DFT results

## Sc2In3N5(11-20) slab (R3m, #160), 3.5 Å thick layer
optPBE-vdW results
remark: doubtful: it includes the strain energy of another functional's geometry
surface energy: 1.44 J/m²

## Rb2CrAgH6 (P-3m1, #164)
r2SCAN results
electrons per atom (filled shells, H 1s): 1.4
band centre from the valence band top (filled shells, H 1s): -2.64 eV

## CrNi2Pt (I-4m2, #119)
r2SCAN + spin-orbit coupling results
orbital moments (spins along a, Cr): 0.040 μB

## TlCr2Te4 (R-3m)
r2SCAN+rVV10 results
calculated band gap with spin-orbit coupling: 0.00 eV

## Ca4Sb2S (I-42d, #122), biaxially strained by +1% in the (001) plane
r2SCAN results
calculated band gap: 1.57 eV

## Fe3Ir(100) slab (P4/mmm, #123), 2 Fe termination above FeIr
r2SCAN results
work function: 4.72 eV

## ScIrS3 (P-1, #2)
r2SCAN+rVV10 results
formation energy: -1.32 eV per atom

## YTaO4 (yttrium orthotantalate) (Cmc2_1, #36), -3% axial strain in the [001] direction
r2SCAN results
calculated smallest direct gap: 4.285 eV
observed: unstrained YTaO4 (C2/c): band gap = 5.0 eV (transmittance)